Calculated properties

Q: What does PBEsol give for PdTeSe [Pmn21]?
A: The ΔH_f is -0.30 eV/atom.

Task: estimate the r2SCAN+U result for Na2Mn(SO4)2·4H2O [P21/c].
Answer: Na RMS displacement per axis at 0 K 0.070 angstrom, Mn RMS displacement per axis at 0 K 0.049 angstrom, H RMS displacement per axis at 0 K 0.138 angstrom, S RMS displacement per axis at 0 K 0.047 angstrom and O RMS displacement per axis at 0 K 0.069 angstrom

Task: estimate the PBEsol result for LaY₅Sc₂O₁₂ [P1, triclinic] (pressurized to 3 GPa).
Answer: threshold energy for strong absorption (10 per micrometer) 4.882 eV, reflectance at 589 nm 13.50 %, RI at 589 nm 2.161, optical constant k at λ = 589 nm 0.000, RI at 193 nm 2.533 and optical constant k at λ = 193 nm 1.153

Q: What does r2SCAN with spin–orbit coupling give for positive charge carriers (holes) in strontium borohydride [Pbcn, orthorhombic]?
A: The S at carrier concentration 1e+18 cm⁻³ and T = 900 K is 764 uV/K, the S at carrier concentration 1e+19 cm⁻³ and T = 900 K is 566 uV/K, the S at carrier concentration 1e+20 cm⁻³ and T = 900 K is 369 uV/K and the S at carrier concentration 1e+21 cm⁻³ and T = 900 K is 184 uV/K.

Task: estimate the r2SCAN+rVV10 with HSE06 band edges result for Cl on O's site in AsO2 [Pnma] (site 4c at 0.25 0.25 0.06, in the growth that favours it most).
Answer: charge-state +1 formation energy (E_F at the VB maximum) -0.76 eV, charge-state 0 formation energy (E_F at the VB maximum) 3.10 eV and charge-state -1 formation energy (E_F at the VB maximum) 5.42 eV

Q: What does r2SCAN+rVV10 with HSE06 band edges give for HfO₂(010) (Pbca) grown on Gd₃NbO₇(010) (Cmcm) (remark: 4f levels left out)?
A: The VBO (HfO₂ relative to Gd₃NbO₇) is -2.30 eV and the CBO (HfO₂ relative to Gd₃NbO₇) is -0.55 eV.

Q: What does r²SCAN give for CaAgSb [Pnma, orthorhombic]?
A: The Ca RMS displacement per axis at 0 K is 0.054 angstrom, the Ag RMS displacement per axis at 0 K is 0.051 angstrom and the Sb RMS displacement per axis at 0 K is 0.039 angstrom.

Q: What does r2SCAN+rVV10 give for the (102) CuBe₂AlTe₄ surface [I-42m, tetragonal]?
A: The surface ionization energy is 5.15 eV.

Task: estimate the r²SCAN result for Sc₆MnGa₅ [Immm, orthorhombic].
Answer: T_Curie 291 K, magnetic ordering temperature in the mean-field approximation 417 K, θ_CW 417 K and magnon bandwidth W 159 meV

Task: estimate the r2SCAN with HSE06 band edges result for F on O's site in Ba3SrO4 [Cmmm] (site 4i at 0 0.26 0) (remark: further charges may be stable).
Answer: donor level (+1/0) above E_v 3.40 eV and donor ionization energy (+1/0) 0.00 eV

Task: estimate the r²SCAN result for Au₉Ti₂₄N₁₆ [Cm, monoclinic] (remark: the magnetic order is undecided).
Answer: maximum local moment m_max 1.15 μ_B, magnetic polarization J 0.08 T, spin polarization ratio at the Fermi energy (absolute value) 9 % and energy by which FM order is favored over the best competing order 0.0 meV per magnetic atom

Task: estimate the HSE06 with spin–orbit coupling result for positive charge carriers (holes) in silica [Cc, monoclinic].
Answer: S at carrier concentration 1e+18 cm⁻³ and T = 600 K 799 uV/K, S at carrier concentration 1e+19 cm⁻³ and T = 600 K 601 uV/K, S at carrier concentration 1e+20 cm⁻³ and T = 600 K 402 uV/K and S at carrier concentration 1e+21 cm⁻³ and T = 600 K 205 uV/K

Q: What does r²SCAN give for corundum-type Ti2O3 [R-3c]?
A: The ΔH_f is -3.16 eV/atom.
As measured, it has a formation enthalpy of -1521 kJ/mol, or -3.153 eV/atom (298 K, Kubaschewski thermochemical tables).

Q: What does HSEsol give for zinc manganite [I4₁/amd, tetragonal]?
A: The calculated smallest valence-to-conduction band separation at the same k-point is 3.10 eV.
In the lab, it shows a band gap of 1.7 eV (spinel, p-type).

Q: What does HSE06 give for C₁₁H₈AuCl₂N [Cc, monoclinic]?
A: The calculated smallest valence-to-conduction band separation at the same k-point is 3.44 eV, the calculated E_g^SOC is 3.45 eV and the calculated smallest direct gap including spin–orbit coupling (SOC) is 3.47 eV.

Task: estimate the r2SCAN+U result for K₂NaNpO₄ [P2/m, monoclinic].
Answer: magnetization M 0.25 μB per atom

Task: estimate the r2SCAN+D3(BJ) result for 2H-tungsten disulfide (+3% uniaxial deformation along [11-20]).
Answer: average strain perpendicular to the loading direction -0.560 %

Q: What does r²SCAN give for the (110) Cr₂ZrTaO₈ surface [Cmmm, orthorhombic] (terminated by 2 O over 2 Cr)?
A: The work function φ is 6.05 eV.

Task: estimate the r²SCAN result for the (100) mercury sulfide surface [C2/c, monoclinic].
Answer: surface ionization energy 6.05 eV
In experiments on HgS (phase not stated), the surface ionisation energy is 5.9 eV (photoelectric threshold).

Q: What does r2SCAN+rVV10 with HSE06 band edges give for As on Te's site in BaTe2 [I4/mcm]?
A: The E_ZPL (electron capture, initial charge 0) is 0.81 eV, the relaxation energy for electron capture in charge state 0 is 0.23 eV, the mean phonon energy E_ph for capture of an electron by the 0 charge state is 13 meV, the classical electron capture barrier for charge state 0 is 0.36 eV, the vertical emission energy for radiative electron capture by the 0 state is 0.58 eV and the emission bandwidth at 300 K for electron capture by a center of charge 0 is 0.26 eV.

Task: estimate the r²SCAN result for CaYAl₄ [F-43m, cubic].
Answer: modulus of rigidity (G) 55.9 GPa, modulus of elasticity in tension 133 GPa, Poisson ratio (ν) 0.19, theoretical density 3.18 g/cm³, hydrostatic bulk modulus 72.7 GPa and A_U 0.02

Q: What does r²SCAN give for MnP-type zirconium monotelluride?
A: The mean atomic volume is 24.9 Å3/atom.
As measured, it has a volume of 24.20 Å³/atom (293 K, diffraction).

Q: What does r2SCAN+U give for NaCu₂AmF₈ [I422, tetragonal]?
A: The energy above the hull (EAH) is 0.0 meV/atom, the theoretical density is 5.89 g/cm³ and the formation energy with SOC is -2.808 eV/atom.

Task: estimate the r²SCAN result for CuInTiSe₂S [Cmcm, orthorhombic].
Answer: density of states at the Fermi energy 0.053 per eV per atom